CsBaSF (P4/nmm, No. 129) by r2SCAN, harmonic => lowest optical phonon at Γ (negative if imaginary) by r2SCAN 29 cm⁻¹, highest phonon at Γ without the LO shift by r2SCAN 225 cm⁻¹, lowest phonon among the waves that double the cell (negative if imaginary) by r2SCAN 17 cm⁻¹, most imaginary phonon (negative, or 0 if there is none) by r2SCAN 0 cm⁻¹, top of the phonon spectrum by r2SCAN 256 cm⁻¹, mean phonon frequency by r2SCAN 112 cm⁻¹
ordered Rb₀.₅Na₀.₅CuO₂ (Pmmn, No. 59) by r2SCAN+rVV10, harmonic => lowest optical phonon at Γ (negative if imaginary) by r2SCAN 41 cm⁻¹, highest phonon at Γ without the LO shift by r2SCAN 721 cm⁻¹, lowest phonon among the waves that double the cell (negative if imaginary) by r2SCAN 22 cm⁻¹, most imaginary phonon (negative, or 0 if there is none) by r2SCAN 0 cm⁻¹, top of the phonon spectrum by r2SCAN 736 cm⁻¹, mean phonon frequency by r2SCAN 324 cm⁻¹
molybdic oxide (P31m, No. 157) by r2SCAN, harmonic => lowest optical phonon at Γ (negative if imaginary) by r2SCAN 121 cm⁻¹, highest phonon at Γ without the LO shift by r2SCAN 962 cm⁻¹, lowest phonon among the waves that double the cell (negative if imaginary) by r2SCAN -37 cm⁻¹, most imaginary phonon (negative, or 0 if there is none) by r2SCAN -37 cm⁻¹, top of the phonon spectrum by r2SCAN 1020 cm⁻¹; vs experiment: MoO3 (α, orthorhombic, Pnma): highest zone-centre phonon 995 cm⁻¹ (powder, Raman-active modes only, Raman scattering)
Zn₂(NH₂)F₃ (Cm, No. 8) by r2SCAN+rVV10, harmonic => lowest optical phonon at Γ (negative if imaginary) by r2SCAN 112 cm⁻¹, highest phonon at Γ without the LO shift by r2SCAN 3530 cm⁻¹, lowest phonon among the waves that double the cell (negative if imaginary) by r2SCAN 23 cm⁻¹, most imaginary phonon (negative, or 0 if there is none) by r2SCAN 0 cm⁻¹, top of the phonon spectrum by r2SCAN 3543 cm⁻¹, mean phonon frequency by r2SCAN 644 cm⁻¹
Zr₂Te₃Br (P3m1, No. 156) by r2SCAN+rVV10, harmonic => lowest optical phonon at Γ (negative if imaginary) by r2SCAN 24 cm⁻¹, highest phonon at Γ without the LO shift by r2SCAN 244 cm⁻¹, lowest phonon among the waves that double the cell (negative if imaginary) by r2SCAN 15 cm⁻¹, frequency of the most imaginary phonon by r2SCAN (negative, or 0 if there is none) 0 cm⁻¹, top of the phonon spectrum by r2SCAN 244 cm⁻¹, mean phonon frequency by r2SCAN 120 cm⁻¹
cubic rhenium(VI) oxide by r2SCAN, harmonic => lowest optical phonon at Γ (negative if imaginary) by r2SCAN 358 cm⁻¹, highest phonon at Γ without the LO shift by r2SCAN 707 cm⁻¹, lowest phonon among the waves that double the cell (negative if imaginary) by r2SCAN 48 cm⁻¹, most imaginary phonon (negative, or 0 if there is none) by r2SCAN 0 cm⁻¹, top of the phonon spectrum by r2SCAN 1005 cm⁻¹, mean phonon frequency by r2SCAN 418 cm⁻¹
LiSr₃SbO₆ (R-3c, No. 167), element: Sb by r2SCAN, harmonic => lowest optical phonon at Γ (negative if imaginary) by r2SCAN 101 cm⁻¹, highest phonon at Γ without the LO shift by r2SCAN 672 cm⁻¹, lowest phonon among the waves that double the cell (negative if imaginary) by r2SCAN 55 cm⁻¹, most imaginary phonon (negative, or 0 if there is none) by r2SCAN 0 cm⁻¹, top of the phonon spectrum by r2SCAN 680 cm⁻¹, mean phonon frequency by r2SCAN 295 cm⁻¹
Cs2ThBr6 (Fm-3m) by r2SCAN+rVV10, harmonic => lowest optical phonon at Γ (negative if imaginary) by r2SCAN 16 cm⁻¹, highest phonon at Γ without the LO shift by r2SCAN 193 cm⁻¹, lowest phonon among the waves that double the cell (negative if imaginary) by r2SCAN 19 cm⁻¹, most imaginary phonon (negative, or 0 if there is none) by r2SCAN 0 cm⁻¹, top of the phonon spectrum by r2SCAN 213 cm⁻¹, mean phonon frequency by r2SCAN 81 cm⁻¹
chalcopyrite silver gallium diselenide, element: Ag by r2SCAN, harmonic => lowest optical phonon at Γ (negative if imaginary) by r2SCAN 25 cm⁻¹, highest phonon at Γ without the LO shift by r2SCAN 240 cm⁻¹, lowest phonon among the waves that double the cell (negative if imaginary) by r2SCAN 26 cm⁻¹, most imaginary phonon (negative, or 0 if there is none) by r2SCAN 0 cm⁻¹, top of the phonon spectrum by r2SCAN 263 cm⁻¹, mean phonon frequency by r2SCAN 138 cm⁻¹; vs experiment: highest zone-centre phonon 254.8 cm⁻¹ (Raman scattering)
Sr₂PbTiO₆ (P2₁/c, No. 14) by r2SCAN, harmonic => lowest optical phonon at Γ (negative if imaginary) by r2SCAN 85 cm⁻¹, highest phonon at Γ without the LO shift by r2SCAN 728 cm⁻¹, lowest phonon among the waves that double the cell (negative if imaginary) by r2SCAN 62 cm⁻¹, most imaginary phonon (negative, or 0 if there is none) by r2SCAN 0 cm⁻¹, top of the phonon spectrum by r2SCAN 731 cm⁻¹, mean phonon frequency by r2SCAN 289 cm⁻¹
NaScTe₂ (R-3m, No. 166) by r2SCAN+rVV10, harmonic => lowest optical phonon at Γ (negative if imaginary) by r2SCAN 95 cm⁻¹, highest phonon at Γ without the LO shift by r2SCAN 249 cm⁻¹, lowest phonon among the waves that double the cell (negative if imaginary) by r2SCAN 36 cm⁻¹, most imaginary phonon (negative, or 0 if there is none) by r2SCAN 0 cm⁻¹, top of the phonon spectrum by r2SCAN 258 cm⁻¹, mean phonon frequency by r2SCAN 127 cm⁻¹
RbRuOF₄ (C2/m, No. 12) by harmonic phonons (r2SCAN+rVV10, with PBEsol's Born charges) => lowest optical phonon at Γ (negative if imaginary) by r2SCAN 86 cm⁻¹, highest phonon at Γ without the LO shift by r2SCAN 608 cm⁻¹, lowest phonon among the waves that double the cell (negative if imaginary) by r2SCAN 44 cm⁻¹, top of the phonon spectrum by r2SCAN 921 cm⁻¹
KAuCO3 (Pmma) by r2SCAN+rVV10, harmonic => lowest optical phonon at Γ (negative if imaginary) by r2SCAN 20 cm⁻¹, highest phonon at Γ without the LO shift by r2SCAN 1612 cm⁻¹, lowest phonon among the waves that double the cell (negative if imaginary) by r2SCAN -40 cm⁻¹, most imaginary phonon (negative, or 0 if there is none) by r2SCAN -40 cm⁻¹, top of the phonon spectrum by r2SCAN 1632 cm⁻¹
Rb₂PdP₂ (Cmcm, No. 63), element: Rb by r2SCAN+rVV10, harmonic => lowest optical phonon at Γ (negative if imaginary) by r2SCAN 56 cm⁻¹, highest phonon at Γ without the LO shift by r2SCAN 503 cm⁻¹, lowest phonon among the waves that double the cell (negative if imaginary) by r2SCAN 34 cm⁻¹, most imaginary phonon (negative, or 0 if there is none) by r2SCAN 0 cm⁻¹, top of the phonon spectrum by r2SCAN 504 cm⁻¹, mean phonon frequency by r2SCAN 151 cm⁻¹